DFT results

1. NaBi(CO3)2 (R32): DFT-HSE06 calculated lowest direct bandgap 5.22 eV, theoretical density 4.53 g/cm3
2. orthorhombic InS (Pnnm): rev-vdW-DF2 calculated lowest direct bandgap 1.42 eV [experiment: smallest direct gap = 2.58 eV (orthorhombic, single crystal, 10 K, optical absorption)]